Simulation summary

r²SCAN gives monoclinic Mg4Ag3Ga2 [#12] an energy above the ground-state hull of 59 meV per atom, a cohesive energy of 2.48 eV/atom, a total DOS at the Fermi energy of 0.26 per eV per atom, a γ_bare of 5.40 mJ/(mol K²) and a ρ of 5.73 g/cm^3.
r²SCAN+rVV10 gives monoclinic ordered In0.5Ga0.5Bi [#12] an energy above the ground-state hull of 78 meV per atom, a cohesive energy of 2.63 eV/atom, a total DOS at the Fermi energy of 0.32 per eV per atom, a γ_bare of 1.50 mJ/(mol K²), a ρ of 8.99 g/cm^3 and a spin-orbit-corrected formation energy per atom of 0.062 eV/atom.
r²SCAN predicts that monoclinic Bi5Cu2O12 [#12] has an energy above the ground-state hull of 84 meV per atom, a cohesive energy of 3.76 eV/atom, a total DOS at the Fermi energy of 0.22 per eV per atom, a γ_bare of 9.7 mJ/(mol K²), a ρ of 8.91 g/cm^3 and a spin-orbit-corrected formation energy per atom of -0.827 eV/atom.
r²SCAN predicts that hexagonal AlTi4N3 [#194] has an energy above the ground-state hull of 0.0 meV per atom, a cohesive energy of 6.23 eV/atom, a total DOS at the Fermi energy of 0.15 per eV per atom, a γ_bare of 2.80 mJ/(mol K²) and a ρ of 4.81 g/cm^3. When it is measured, the Sommerfeld coefficient is 8.08 mJ/(mol K²) and the density is 4.7 g/cm³ (413 MAX phase).
r²SCAN predicts that monoclinic Hf3Ni2Pd2As4 [#6] has an energy above the ground-state hull of 1 meV per atom, a cohesive energy of 5.20 eV/atom, a total DOS at the Fermi energy of 0.10 per eV per atom, a γ_bare of 2.5 mJ/(mol K²), a ρ of 10.42 g/cm^3 and a spin-orbit-corrected formation energy per atom of -0.824 eV/atom.
r²SCAN predicts that monoclinic Th2OsZn [#11] has an energy above the ground-state hull of 36 meV per atom, a cohesive energy of 5.71 eV/atom, a total DOS at the Fermi energy of 0.67 per eV per atom, a γ_bare of 6.32 mJ/(mol K²), a ρ of 12.22 g/cm^3 and a spin-orbit-corrected formation energy per atom of -0.356 eV/atom.
r²SCAN gives Cu2GeSe3 [Cc] a CV at 50 K of 52.8 J/(mol K), a CV at 100 K of 102.0 J/(mol K), a CV at 200 K of 134.4 J/(mol K), a CV at 298 K of 142.2 J/(mol K), a CV at 600 K of 147.6 J/(mol K) and a CV at 1000 K of 148.8 J/(mol K). As measured, Cu2GeSe3 (tetragonal) has a heat capacity of 148 J/(mol K) (300 K).
r²SCAN predicts that CrFeAl4 [P4/mmm] has an energy above the ground-state hull of 45 meV per atom, a cohesive energy of 3.94 eV/atom, a total DOS at the Fermi energy of 0.10 per eV per atom, a γ_bare of 1.44 mJ/(mol K²) and a ρ of 4.48 g/cm^3.
PBEsol+DMFT predicts that AlB2-type VB2 has an electronic specific heat coefficient of 3.552 mJ/(mol K²). As measured, it has a Sommerfeld coefficient of 3.99 mJ/(mol K²) (from the heat capacity, on a strongly textured, nearly single-crystalline sample).
r²SCAN predicts that cubic LaScF6 [#225] has a CV at 50 K of 57.6 J/(mol K), a CV at 100 K of 106.4 J/(mol K), a CV at 200 K of 154.4 J/(mol K), a CV at 298 K of 174.4 J/(mol K), a CV at 600 K of 192.0 J/(mol K) and a CV at 1000 K of 196.8 J/(mol K).
r²SCAN gives orthorhombic SrMgGe2 [#62] an energy above the ground-state hull of 43 meV per atom, a cohesive energy of 3.32 eV/atom, a total DOS at the Fermi energy of 0.26 per eV per atom, a γ_bare of 2.40 mJ/(mol K²) and a ρ of 4.45 g/cm^3.
r²SCAN, harmonic gives monoclinic Li2SnO3 (element: Li) an upper edge divided by lower edge of the lowest-frequency gap in the r2SCAN phonon spectrum (set to 1 without a gap) of 1, a r2SCAN zero-point vibrational energy of 64.9 meV per atom, a lattice vibrational entropy (r2SCAN, T = 298 K) of 111.0 J/(mol K), a mean vibration frequency of lithium atoms with the r²SCAN meta-GGA of 301 cm^-1, an average force constant of the Li atoms from the r2SCAN meta-GGA of 43 N/m and a one-dimensional root-mean-square displacement of lithium at 0 K from r2SCAN of 0.0993 Å.
PBEsol+DMFT gives HfTiFe4Al2 [P4/mmm] (1 + 1 superlattice) an electronic specific heat coefficient of 48.656 mJ/(mol K²).
r²SCAN gives cubic Ni2AlO4 [#227] an energy above the ground-state hull of 57 meV per atom, a cohesive energy of 5.33 eV/atom, a total DOS at the Fermi energy of 0.52 per eV per atom, a γ_bare of 8.54 mJ/(mol K²) and a ρ of 5.23 g/cm^3.
r²SCAN gives monoclinic CuAl5Se8 [#5] a CV at 50 K of 99 J/(mol K), a CV at 100 K of 195 J/(mol K), a CV at 200 K of 284 J/(mol K), a CV at 298 K of 315 J/(mol K), a CV at 600 K of 340 J/(mol K) and a CV at 1000 K of 346 J/(mol K).
PBEsol+DMFT predicts that the (1 0 0) facet of tetragonal RhCo2Ni [#139] (3.6 Å film) has an electronic specific heat coefficient of 150.52 mJ/(mol K²).
r²SCAN gives cubic LaYIn2 [#225] an energy above the ground-state hull of 28 meV per atom, a cohesive energy of 3.83 eV/atom, a total DOS at the Fermi energy of 0.47 per eV per atom, a γ_bare of 4.44 mJ/(mol K²) and a ρ of 6.61 g/cm^3.
a learned potential, harmonic, on a structure that the potential relaxed and DFT didn't gives rhombohedral MgSb2Se4 [#166] a first phononic band gap edge ratio from a machine-learned interatomic potential (upper/lower, 1 when there is no gap) of 1, a ZPE (MLIP) of 23.5 meV per atom and a S_vib (298 K, MLIP) of 283.5 J/(mol K).
r²SCAN predicts that orthorhombic ScHf2Pt3 [#59] has an energy above the ground-state hull of 110 meV per atom, a cohesive energy of 6.78 eV/atom, a total DOS at the Fermi energy of 0.52 per eV per atom, a γ_bare of 7.32 mJ/(mol K²), a ρ of 14.72 g/cm^3 and a spin-orbit-corrected formation energy per atom of -1.129 eV/atom.
r²SCAN gives Mg4In4Ga [I4/mmm] an energy above the ground-state hull of 56 meV per atom, a cohesive energy of 2.22 eV/atom, a total DOS at the Fermi energy of 0.36 per eV per atom, a γ_bare of 7.65 mJ/(mol K²) and a ρ of 5.16 g/cm^3.
r²SCAN gives hexagonal La3Mg3Pt2Au [#189] an energy above the ground-state hull of 0.0 meV per atom, a cohesive energy of 4.40 eV/atom, a total DOS at the Fermi energy of 0.74 per eV per atom, a γ_bare of 15.66 mJ/(mol K²), a ρ of 8.28 g/cm^3 and a spin-orbit-corrected formation energy per atom of -0.876 eV/atom.
r²SCAN+rVV10 predicts that monoclinic Ca2SnBi6 [#12] has an energy above the ground-state hull of 103 meV per atom, a cohesive energy of 2.90 eV/atom, a total DOS at the Fermi energy of 0.39 per eV per atom, a γ_bare of 8.28 mJ/(mol K²), a ρ of 8.68 g/cm^3 and a spin-orbit-corrected formation energy per atom of -0.339 eV/atom.
r²SCAN gives orthorhombic Cu5Al3 [#65] an energy above the ground-state hull of 12 meV per atom, a cohesive energy of 4.00 eV/atom, a total DOS at the Fermi energy of 0.18 per eV per atom, a γ_bare of 3.36 mJ/(mol K²) and a ρ of 6.64 g/cm^3.
ab initio molecular dynamics (r²SCAN, at a learned potential's melting point) gives ScPdSn [P-62c] a ΔH_fus (AIMD) of 75.6 kJ/mol, a ΔV_fus/V_solid of 7.9 %, an AIMD crystal volume at the calculated melting temperature of 20.71 Å³/atom, an AIMD liquid density at the calculated melting point of 6.69 g/cm^3, an AIMD mean atomic diffusivity in the liquid at the calculated Tm of 1.5 10⁻⁵ cm²/s and a N(EF) of the liquid at the calculated Tm (AIMD) of 0.58 per eV and atom.
r²SCAN predicts that orthorhombic Sr5CaAu6 [#71] has an energy above the ground-state hull of 63 meV per atom, a cohesive energy of 3.40 eV/atom, a total DOS at the Fermi energy of 0.68 per eV per atom, a γ_bare of 19.3 mJ/(mol K²), a ρ of 8.55 g/cm^3 and a spin-orbit-corrected formation energy per atom of -0.756 eV/atom.
PBEsol+DMFT gives a film, in (001) orientation, of ScVSb (about 13 Å thick (on the ordered crystal's own axes), with Hf for the outermost Sc) an electronic specific heat coefficient of 10.008 mJ/(mol K²).
r²SCAN predicts that SrAl2Si2O8 [P-3c1] has a CV at 50 K of 30 J/(mol K), a CV at 100 K of 82 J/(mol K), a CV at 200 K of 157 J/(mol K), a CV at 298 K of 208 J/(mol K), a CV at 600 K of 281 J/(mol K) and a CV at 1000 K of 307 J/(mol K).
r²SCAN predicts that SrMgPt2Al2 [P-3m1] has an energy above the ground-state hull of 0.0 meV per atom, a cohesive energy of 4.61 eV/atom, a total DOS at the Fermi energy of 0.45 per eV per atom, a γ_bare of 6.30 mJ/(mol K²), a ρ of 7.54 g/cm^3 and a spin-orbit-corrected formation energy per atom of -0.921 eV/atom.
r²SCAN gives AuAlS2 [P63/mmc] a CV at 50 K of 24.0 J/(mol K), a CV at 100 K of 45.6 J/(mol K), a CV at 200 K of 75.2 J/(mol K), a CV at 298 K of 86.8 J/(mol K), a CV at 600 K of 96.4 J/(mol K) and a CV at 1000 K of 98.4 J/(mol K).
PBEsol+DMFT gives the (1 0 0) facet of tetragonal CaCo2Sb2 [#139] (8.5 Å film) an electronic specific heat coefficient of 39.705 mJ/(mol K²).
r²SCAN predicts that β1-Cu3Al has an energy above the ground-state hull of 17 meV per atom, a cohesive energy of 4.00 eV/atom, a total DOS at the Fermi energy of 0.26 per eV per atom, a γ_bare of 2.44 mJ/(mol K²) and a ρ of 7.48 g/cm^3.
r²SCAN predicts that tetragonal Sc5GaSi2 [#140] has an energy above the ground-state hull of 29 meV per atom, a cohesive energy of 4.75 eV/atom, a total DOS at the Fermi energy of 0.57 per eV per atom, a γ_bare of 10.72 mJ/(mol K²) and a ρ of 3.64 g/cm^3.